Calculated properties

| compound | space group | theory | result | experiment |
|---|---|---|---|---|
| SnNi$_2$Y$_6$ | #71 | DFT-r2SCAN | maximum local magnetic moment 0.05 μ_B; magnetisation μ$_{0M}$ 0.02 T; absolute spin polarisation at the Fermi level 8 %; energy of the lowest non-ferromagnetic order relative to the ferromagnetic state 1 meV per magnetic atom | - |
| WVMgB$_6$ | #160 | DFT-PBE | maximum local magnetic moment 0.30 μ_B; magnetisation μ$_{0M}$ 0.00 T; absolute spin polarisation at the Fermi level 0.0 %; energy of the lowest non-ferromagnetic order relative to the ferromagnetic state -1 meV per magnetic atom | - |
| MnNaO$_2$ | #58 | r2SCAN+U+rVV10 | maximum local magnetic moment 3.28 μ_B; magnetisation μ$_{0M}$ 0.00 T; energy of the lowest non-ferromagnetic order relative to the ferromagnetic state -41 meV per magnetic atom | MnNaO2 (C2/m): ordered moment 2.92 μB (for Mn, neutron powder diffraction) |
| Sc3VH11 | P4/mmm | DFT-r2SCAN | maximum local magnetic moment 1.48 μ_B; magnetisation μ$_{0M}$ 0.00 T; absolute spin polarisation at the Fermi level 0.0 %; energy of the lowest non-ferromagnetic order relative to the ferromagnetic state -169 meV per magnetic atom | - |
| Li7CuFe2O10 | C2 | r2SCAN+U | maximum local magnetic moment 2.71 μ_B; magnetisation μ$_{0M}$ 0.00 T; energy of the lowest non-ferromagnetic order relative to the ferromagnetic state -14 meV per magnetic atom | - |
| MnZrP | #62 | DFT-PBE | maximum local magnetic moment 1.96 μ_B; magnetisation μ$_{0M}$ 0.52 T; absolute spin polarisation at the Fermi level 23 %; energy of the lowest non-ferromagnetic order relative to the ferromagnetic state 34 meV per magnetic atom | saturation moment per atom 0.6333 μB (orthorhombic TiNiSi-type, single crystal, 50 K, magnetometry) |
| Sn$_3$Ti$_2$Sc$_3$ | #193 | DFT-r2SCAN | maximum local magnetic moment 1.04 μ_B; magnetisation μ$_{0M}$ 0.20 T; absolute spin polarisation at the Fermi level 7 %; energy of the lowest non-ferromagnetic order relative to the ferromagnetic state 23 meV per magnetic atom | - |
| FeFrSe$_2$ | #15 | r2SCAN+rVV10 | maximum local magnetic moment 3.37 μ_B; magnetisation μ$_{0M}$ 0.00 T; energy of the lowest non-ferromagnetic order relative to the ferromagnetic state -570 meV per magnetic atom | - |